2H-CuAlO2 (P63/mmc)
functional: r2SCAN
electronic permittivity by r2SCAN: 5.27
experiment: CuAlO2 (R-3m): electronic permittivity 5.1 (single crystal, in the basal plane, fit to refractive-index dispersion from interference fringes)